DFT results

Measurements on BP (F-43m) find a smallest direct gap of 4.25 eV (film, photo- and electroreflectance). When zinc blende BP (F-43m) (under biaxial strain of -3.6% in the (111) plane, other dimensions fixed) is calculated with HSE06, the calculated Eg (direct) is 3.840 eV.